Calculated properties

When Mg₂CaSb₂ [P-3m1] (-1.5% (0001) biaxial strain) is calculated with PBE0@PBE, the calculated minimum direct band gap is 2.983 eV.
We ran r2SCAN on Ir2S3 [R-3c] (temperature: 300) and found that its maximum directional lattice thermal conductivity at 300 K from the Boltzmann transport equation with r2SCAN is 33.16 W/m·K, its lattice contribution to the thermal conductivity along the least conducting axis at 300 K, calculated by solving the BTE with the r²SCAN functional is 31.46 W/m·K, its max/min LTC anisotropy at 300 K (DFT-r2SCAN + BTE) is 1.05, its direction-averaged phonon thermal conductivity of the isotopically pure crystal at 300 K from the Boltzmann transport equation with r2SCAN is 32.78 W/m·K, its mean relative phonon linewidth at 300 K (BTE, r2SCAN) is 0.3 % and its fraction of the phonon thermal conductivity carried by interband tunneling at 300 K (r2SCAN BTE) is 0.0 %.
We ran r2SCAN on a thin film exposing the (100) face of CuAl (~9 Å thick, outermost Al replaced by Pt) (remark: doubtful) and found that its density of states N(E) averaged over approximately EF ± 0.2 eV is 0.305 states/eV per atom.
When hcp Mg [P63/mmc] is calculated with PET-OMAD-S (machine-learned potential), the mean atomic volume is 22.4 Å3/atom. As measured, Mg (P63/mmc) has a volume of 23.79 Å³/atom (diffraction).
We ran r2SCAN on BeMoB₄ [P-6m2] and found that its mean atomic volume is 8.3 Å3/atom.
We ran PBEsol on GaAlN2 [R-3m] and found that its cell length a is 2.924 angstrom, its unit-cell parameter c is 28.68 angstrom, its volumetric mass density is 5.852 g/cm³ and its ⟨dNN⟩ is 2.058 angstrom.
We ran PBEsol on 6H-SiC and found that its volumetric mass density is 3.216 g/cm³, its ⟨dNN⟩ is 1.886 angstrom, its cell length a is 3.081 angstrom, its unit-cell parameter c is 15.12 angstrom and its smallest separation between any silicon atom and another atom is 1.885 angstrom. Experimentally, it has a density of 3.2 g/cm³ (α (6H)) and a = 3.08, c = 15.11 Å (α, hexagonal, 300 K).
We ran r2SCAN on VTi₃O₈ [C222] and found that its max. atomic moment is 0.79 Bohr magnetons, its magnetisation μ0M is 0.00 T, its absolute spin polarisation at the Fermi level is 30 % and its energetic preference for ferromagnetism over the lowest-lying alternative ordering is -12 meV per magnetic atom.
When CdI2-type MgBr₂ [P-3m1] is calculated with HSE06, the calculated electronic band gap is 5.60 eV. When MgBr2 (P-3m1) is measured, the band gap is 8.2 eV.
When TlBiHf2O6 [R3] is calculated with HSE06, the calculated electronic band gap is 3.26 eV.
We ran GFN1-xTB (tight binding) on white tin (Sn) (-0.8% (001) biaxial strain) and found that its frequency of the lowest Γ-point optical mode (negative values denote imaginary frequencies) is -54.36 cm^-1.
When Mn₃Sb₂As [Cmcm] (double counting: fixed, kelvin: 600) is calculated with PBEsol+DMFT at 600 K with a fixed double counting, the relative DMFT spectral weight of the magnetic ions at the poorer gap edge (taken as 0 for no gap or a gap set by a wide band) is 0.0 %.
We ran r²SCAN, of the electrons alone, at long wavelengths on SnHgF₆ [R-3] and found that its index of refraction is 1.566 and its birefringence Δn is 0.035.
When AgC₂N₃ [P3₁21] is calculated with r²SCAN+rVV10, the enthalpy of formation is 0.39 eV per atom.
We ran PBE0@PBE on a (110) slab of zircon (ZrSiO₄) (4.7 Å thin film) and found that its calculated minimum direct band gap is 6.671 eV.
We ran DD-r²SCANH on rock-salt CaO [Fm-3m] and found that its smallest vertical gap relative to the band gap Eg, both from DD-r2SCANH is 0.43 eV.
When FeCoF₇ [Imma] is calculated with r2SCAN, the net magnetization is 0.00 Bohr magnetons per atom.
We ran r²SCAN+rVV10 on BeCa₂N₂ [C2/m] and found that its net magnetization is 0.00 Bohr magnetons per atom.
We ran PBE on ordered Sn₀.₅Si₀.₅C [P3m1] and found that its reciprocal of the direction-averaged inverse hole effective mass is 0.457 m0, its Hill-averaged shear modulus GH is 113.8 GPa, its E_Hill is 275.6 GPa, its second-order elastic constant C11 is 318.9 GPa and its second-order elastic constant C12 is 86.26 GPa.
We ran PET-OMAD-S (machine-learned potential) on ordered InP₀.₇₅As₀.₂₅ [P-4m2] (remark: without LO-TO splitting) and found that its highest phonon wavenumber at q = 0 (without LO–TO splitting) is 319 cm^-1.
When RhSr₂H₆ [Fm-3m] is calculated with r2SCAN, the net magnetization is 0.00 Bohr magnetons per atom.
When MnP-type IrSi is calculated with PBEsol, the volumetric mass density is 13.09 g/cm³, the ⟨dNN⟩ is 2.409 angstrom, the cell length a is 5.539 angstrom, the lattice constant b is 3.211 angstrom, the unit-cell parameter c is 6.286 angstrom and the ⟨d⟩ from the Ir site to its 10 NNs is 2.649 angstrom. Measurements on it find a density of 13.065 g/cm³ (X-ray) and a = 5.546 Å (powder, on the paper's own axes).
When NiRu [R-3m] is calculated with MACE-MPA-0 (machine-learned potential), the frequency of the lowest Γ-point optical mode (negative values denote imaginary frequencies) is 107.0 cm^-1.
We ran r2SCAN on elpasolite EuKCs₂F₆ and found that its volumetric mass density is 4.38 g/cm³, its E_compound − E_competing phases is -22 meV/atom and its cohesive energy (E_coh) is 4.35 eV per atom.
We ran optB88-vdW on gamma-TiAl [P4/mmm] (+3% biaxial strain in the (001) plane) and found that its mean atomic volume is 16.5 Å3/atom.
When ordered NaAsSe₀.₅S₁.₅ [P1] is calculated with r²SCAN+rVV10, the net magnetization is 0.00 Bohr magnetons per atom.
We ran rVV10 on InCu₂Au [P3m1] and found that its calculated electronic band gap is 0.00 eV.
We ran r2SCAN on BaLiTeF [P4/nmm] and found that its enthalpy of formation is -2.59 eV per atom.
We ran DD-r²SCANH with spin-orbit coupling on zinc blende ZnSe and found that its smallest vertical gap relative to the band gap Eg, both from DD-r2SCANH is 0.00 eV.
When the neutral V_Se defect in a sheet of TaSe₂ (36-atom host supercell, Se-rich regime) is calculated with MACE-MPA-0 (machine-learned potential), the formation energy is 2.29 eV.
We ran r²SCAN+rVV10 on Sr₃NaN [P6₃/mmc] and found that its volumetric mass density is 2.74 g/cm³, its E_compound − E_competing phases is 9 meV/atom, its cohesive energy (E_coh) is 2.78 eV per atom and its density of states at the Fermi level is 0.54 per eV per atom.
We ran PBE+SOC on HfNiGe [F-43m] and found that its reciprocal of the direction-averaged inverse hole effective mass is 0.544 m0.